First-principles data

Cu2HOCl (space group P4mm) was studied in r2SCAN+D3(BJ) (remark: without LO-TO splitting), where its highest-frequency Γ mode without LO–TO splitting equals 3701 cm^-1.
Within SevenNet-0 (machine-learned potential), La2NP (space group P4/nmm) (remark: without LO-TO splitting) is found to have a highest-frequency Γ mode without LO–TO splitting of 463 cm^-1.
As measured, unstrained Cs3Bi2Br9 (P-3m1) has a highest zone-centre phonon of 191.1 cm⁻¹ (powder, 295 K, Raman scattering). vacancy-ordered layered perovskite caesium bismuth bromide (+3% biaxial strain in the (0001) plane) was studied in r2SCAN (remark: without LO-TO splitting), where its highest-frequency Γ mode without LO–TO splitting equals 187 cm^-1.
Within PET-MAD-S 1.6 (machine-learned potential), WMo2Al (space group Ama2) (remark: without LO-TO splitting) is found to have a highest-frequency Γ mode without LO–TO splitting of 350 cm^-1.
ZrLi2KCsSe4 (space group P2) (-1% uniaxial strain along [100]) was studied in PBEsol (remark: without LO-TO splitting), where its highest-frequency Γ mode without LO–TO splitting equals 414 cm^-1.
ordered Sn0.125Ge0.125Si0.75 (space group P3m1) was studied in HSE06 (remark: without LO-TO splitting), where its highest-frequency Γ mode without LO–TO splitting equals 497 cm^-1.
Within r2SCAN+U, Cr2CaBa2O6 (space group I4/mmm) (remark: without LO-TO splitting) is found to have a highest-frequency Γ mode without LO–TO splitting of 615 cm^-1.
Within PBEsol, Au3Na2KP2 (space group R-3m) (+1.5% shear strain between [1-100] and [0001]) (remark: without LO-TO splitting) is found to have a highest-frequency Γ mode without LO–TO splitting of 357 cm^-1.
Within PBEsol, ZnLi2SiS2Se2 (space group C2) (remark: without LO-TO splitting) is found to have a highest-frequency Γ mode without LO–TO splitting of 508 cm^-1.
Within PET-OMat-S+D3(BJ) (machine-learned potential), Sb4O2S2TeSe (space group Cm) (-1% uniaxial strain along [010]) (remark: without LO-TO splitting) is found to have a highest-frequency Γ mode without LO–TO splitting of 588 cm^-1.
ScSbO4 (space group P21/c) was studied in r2SCAN (remark: without LO-TO splitting), where its highest-frequency Γ mode without LO–TO splitting equals 776 cm^-1.
Within PET-OMAD-S (machine-learned potential), BiCa4Te2Br (space group I4/mmm) (remark: without LO-TO splitting) is found to have a highest-frequency Γ mode without LO–TO splitting of 183 cm^-1.
Within r2SCAN, Ag2CuAsTe4 (space group I-4) (+2% biaxial strain in the (110) plane) (remark: without LO-TO splitting) is found to have a highest-frequency Γ mode without LO–TO splitting of 189 cm^-1.
Within r2SCAN, SmKP4O12 (space group C2/c) (remark: without LO-TO splitting) is found to have a highest-frequency Γ mode without LO–TO splitting of 1353 cm^-1.
AlGa3N3As (space group P3m1) was studied in r2SCAN (remark: without LO-TO splitting), where its highest-frequency Γ mode without LO–TO splitting equals 649 cm^-1.
ordered Si0.5Sn0.5 (space group P63mc) was studied in PBEsol (remark: without LO-TO splitting), where its highest-frequency Γ mode without LO–TO splitting equals 343 cm^-1.